Simulation summary

At the rMS-RPBEl level, hexagonal Hf$_4$CrC$_2$Te (P-6m2, no. 187) shows an average DOS within approximately ±0.2 eV of the Fermi level of 0.441 states/eV per atom, a near-E$_F$ spin polarization of 0.37 % and a largest atomic spin magnetic moment of 3.406 μ_B.
According to r2SCAN+rVV10, tetragonal Ca$_3$Cu$_2$O$_4$I$_2$ (I4/mmm, no. 139) has an energy per unit area required to peel a layer from the bulk of 16.9 meV/Å², an E$_{exf}$ of 23 meV per atom and an IE (monolayer) of 6.26 eV.
At the r2SCAN0 level, CsCl-type GdRh shows a Debye temperature of 268 K. When it is measured, the Debye temperature is 198 K (CsCl type, polycrystal, calorimetric, heat pulse calorimetry).
According to r²SCAN, a (310) slab of cubic CoGa$_4$ (Im-3m, no. 229) (half a layer of CoGa$_2$ termination above 2 Ga) has a magnetization integrated within the sphere around each topmost Co atom of 0.14 μ_B.
According to HSE06, cubic BaSnO$_3$ has a theoretical density of 7.211 g/cm^3, a ⟨d$_{NN}$⟩ of 2.231 Å, a unit-cell edge length a of 4.121 Å and a Sn–neighbour distance averaged over the 6 closest atoms of 2.061 Å. When BaSnO3 (Pm-3m) is measured, the density is 7.24 g/cm³ (cubic, 298 K) and a = 4.117 Å (cubic).
At the DD-RSH-CAM level, a Nb$_\text{i}$ center in monoclinic Sr$_2$NbN$_3$ (C2/c, no. 15) shows a trap level E$_t$ − E$_v$ (+/0) of 2.64 eV, a trap depth E$_c$ − E$_t$ (+/0) of 1.24 eV, a trap level E$_t$ − E$_v$ (0/-) of 2.99 eV and a trap depth E$_c$ − E$_t$ (0/-) of 0.89 eV.
At the r²SCAN level, tetragonal Ti$_5$Ru$_3$ (P4/mmm, no. 123) shows a formation energy per atom of -0.62 eV/atom.
At the r²SCAN level, orthorhombic Sr$_3$AuPO$_2$ (Pmma, no. 51) shows a net spin moment of 0.00 Bohr magnetons per atom.
According to PET-MAD-S 1.6 (machine-learned potential), orthorhombic Ge$_2$N$_2$O (Cmc2$_1$, no. 36) (-1.5% uniaxial strain parallel to [100]) has a volume of 13.6 Å³/atom. In the lab, unstrained Ge2N2O (Cmc21) shows a volume of 13.68 Å³/atom (diffraction).
According to HSE06, a neutral V$_\text{Se}$ center (next to 2 Ta and 1 W) in orthorhombic TaWSe$_4$ (Pmma, no. 51) (24-atom host supercell, chemical potentials taken from the elemental phases) (remark: doubtful: it includes the strain energy of another functional's geometry) has a defect formation enthalpy ΔH$_f$ of 2.60 eV.
At the r²SCAN level, SnSiF6 (C2/c) shows a C$_{46}$ of 11.8 GPa.
According to HSE06+D3(BJ), monoclinic HfTiSe$_4$ (P2/m, no. 10) (under biaxial strain of +1% in the (100) plane) has a calculated direct gap E$_g$,dir of 0.408 eV, a strain-induced change in total energy of 2.146 meV per atom and a ⟨σ$_∥$⟩ (tension positive) of 1.539 GPa.
At the r2SCAN+rVV10 level, 1T-SiTe2 (P-3m1) shows a silicon 3p density of states at the Fermi energy per eV per silicon atom of 0.043, a tellurium 5s density of states at the Fermi energy per eV per tellurium atom of 0.005 and a tellurium 5p density of states at the Fermi energy per eV per tellurium atom of 0.62.
At the r²SCAN level, Ni20AlB14 (Fm-3m) shows a volume of 8.5 Å³/atom.
According to r2SCAN with spin–orbit coupling, orthorhombic Ag$_2$SnSiTe$_4$ (Fmm2, no. 42) (remark: The undoped crystal's own electrons and holes change the coefficient by 10 μV/K or more up to 10¹⁸ per cm³ at 600 K and up to 10¹⁹ at 900 K, and the second set's often at heavier doping and lower temperature too. Those values, of which some even have their sign reversed, hang on the gap, and on giving electrons and holes the same relaxation time. r2SCAN usually makes a gap too narrow. HSE06 gives these bands a gap of 0.70 eV) has a c-axis Seebeck coefficient α$_c$ (undoped, T = 300 K) of -198 μV/K, a c-axis Seebeck coefficient α$_c$ (undoped, T = 600 K) of -106 μV/K and a c-axis Seebeck coefficient α$_c$ (undoped, T = 900 K) of -81 μV/K.
At the G₀W₀@r2SCAN (with r2SCAN's spin-orbit coupling added) level, cubic Cd$_2$Sn$_3$O$_8$ (P4$_3$32, no. 212) shows a calculated G0W0+SOC direct band gap of 3.51 eV and a calculated E$_g$,dir − E$_g$ (G0W0+SOC) of 0.02 eV.